Simulation summary

Within r2SCAN, GaNi4Pu2Si3 [P-4m2, tetragonal] is found to have a sizes of spin moments (with spin-orbit coupling, Pu) of 4.42 μB.

Within r2SCAN, B2O4Zn [C2/c, monoclinic] (at 300 K) is found to have a frequency below which heat is carried in 100 nm grains (50%) of 202 cm-1 and a frequency below which heat is carried in 100 nm grains (90%) of 573 cm-1.

CrEuO8P2 [C2/c, monoclinic] was studied in r2SCAN+U, where its site moments (Eu) equals 6.17 μB and its site moments (Cr) equals 2.27 μB.

The (100) face of CaGePdZn2 [Imm2, orthorhombic] (8.3 Å film) was studied in PBEsol, where its work function equals 3.53 eV.

Within PET-OMAD-S (machine-learned potential), rutile SnO2 [P42/mnm] is found to have a volume of 12.2 Å³/atom. In experiments on it, the volume is 11.91 Å³/atom (diffraction).

pyrochlore O7Sc2Si2 [Fd-3m, cubic] was studied in r2SCAN shifted to the HSE06 gap, where its onset of direct absorption at 10 per μm equals 6.38 eV, its direct absorption at 589 nm equals 0.00 per μm and its efficiency of an ideal solar cell 0.5 μm thick by direct absorption equals 0.0 %.

Free carriers (electrons) in AgF6MgRh [P-31c, trigonal] was studied in HSE06 with spin–orbit coupling (remark: The electrons are so heavy that they may hop rather than move in bands, which the calculation assumes), where its Seebeck coefficient at 300 K (doping 1e+18 per cm³) equals -784 μV/K, its Seebeck coefficient at 300 K (doping 1e+19 per cm³) equals -586 μV/K, its Seebeck coefficient at 300 K (doping 1e+20 per cm³) equals -387 μV/K and its Seebeck coefficient at 300 K (doping 1e+21 per cm³) equals -189 μV/K.

Within r2SCAN+rVV10, ThSiTe [I4/mmm] (remark: metallic, and in good metals electrons carry most of the heat) is found to have a bulk over shear modulus of 1.69, a longitudinal sound speed of 4.23 km/s, a transverse sound speed of 2.43 km/s, a mean sound speed of 2.70 km/s, a Debye temperature of 270 K and a minimum lattice thermal conductivity of 0.57 W/(m K).